YMgAgIn [F-43m, no. 216]; r2SCAN; 5p-projected electron count per In site in the occupied bands 2.9; mean energy of the filled indium 5p states measured from the Fermi level -2.32 eV
zincite (zinc(II) oxide), N<sub>O</sub>–Al<sub>Zn</sub> center; r2SCAN; lowest energy found at a separation of 3.23 Å relative to the nearest-neighbor pair (charge state 0) 0.23 eV; lowest energy found at a separation of 3.79 Å relative to the nearest-neighbor pair (charge state 0) 0.23 eV; lowest energy found at a separation of 4.57 Å relative to the nearest-neighbor pair (charge state 0) 0.25 eV
half-Heusler MnIrSn; r²SCAN, corrected for spin-orbit coupling; heat of formation -0.31 eV per atom
kesterite Ag<sub>2</sub>ZnGeSe<sub>4</sub>, Sb<sub>Ge</sub> defect, in the growth that favours it most; r²SCAN with HSE06 band edges; energy of formation for net charge +1 with the electron chemical potential at the VBM 0.09 eV; energy of formation for net charge 0 with the electron chemical potential at the VBM 0.90 eV; energy of formation for net charge -1 with the electron chemical potential at the VBM 2.15 eV
theta-aluminium oxide, V<sub>Al</sub>–Si<sub>Al</sub> center; PBE0 (remark: the host may rearrange around Si_Al–v_Al(+1); the host may rearrange around Si_Al–v_Al(0)); trap level E<sub>t</sub> − E<sub>v</sub> (0/1+) 1.02 eV
Sc<sub>8</sub>P<sub>3</sub>Te<sub>4</sub>Se [R-3m, no. 166]; r2SCAN; real permittivity ε′ at 633 nm 4.6; imaginary permittivity ε″ at 633 nm 9.2
Sm<sub>2</sub>Ta<sub>2</sub>O<sub>7</sub>Cl<sub>2</sub> [C2/m, no. 12], at 300 K; r2SCAN; median free path of the heat carriers 24 nm; median v<sub>g</sub> of heat-carrying phonons 2.6 km/s; thermal-conductivity-weighted median phonon lifetime 8.9 ps
Pb<sub>5</sub>CdSeTe<sub>5</sub> [P3m1, no. 156], -0.8% biaxial strain in the (0001) plane; PBEsol; reciprocal of the direction-averaged inverse hole effective mass 0.186 mₑ; energy difference ΔE with respect to the unstrained lattice 0.826 meV/atom; mean in-plane normal stress in the tension-positive convention -0.510 GPa
Ti<sub>6</sub>CN<sub>3</sub> [P2<sub>1</sub>/m, no. 11]; r2SCAN; ρλ along the worst axis 33.8 ×10⁻¹⁶ Ω m²
hafnium orthosilicate [I4<sub>1</sub>/amd, no. 141], +0.5% uniaxial strain along [001]; MACE-MPA-0 (machine-learned potential); cell volume per atom 11.0 A^3/atom; vs observed: unstrained HfSiO4 (I41/amd): volume = 10.73 Å³/atom (diffraction)
La<sub>6</sub>Ge<sub>3</sub>S<sub>14</sub> [P3, no. 143]; HSE06+SOC; thermoelectric power of the undoped crystal at 900 K -630 μV K⁻¹
Ti4P3 [I-43d]; r2SCAN; unscreened Drude plasma energy 3.02 eV; energy of the lowest-lying plasmon 20.38 eV; plasmonic figure of merit −ε′/ε″ at 633 nm 0.28; solar absorptance at zero transmittance 43 %; T<sub>vis</sub> of a 10 nm film 33 %; average interband contribution to Im(ε) in the 800–2500 nm range 42